Computed values

| Crystal | Symmetry | Method | Result |
|---|---|---|---|
| Nb2V2CoNi | Amm2 | r2SCAN | electrons per atom (filled shells, Nb 4d) 4.3; band centre from the Fermi level (filled shells, Nb 4d) -2.10 eV; electrons per atom (filled shells, V 3d) 4.0; band centre from the Fermi level (filled shells, V 3d) -1.81 eV; electrons per atom (filled shells, Co 3d) 7.8; band centre from the Fermi level (filled shells, Co 3d) -2.36 eV |
| Ga₂Sr₃O₆ | R-3c, no. 167 | a hybrid's calculation of manganese's light (HSE06 ΔSCF on r2SCAN+U's structure, scaled to measurement) | energy of Mn²⁺'s emission 2.203 eV |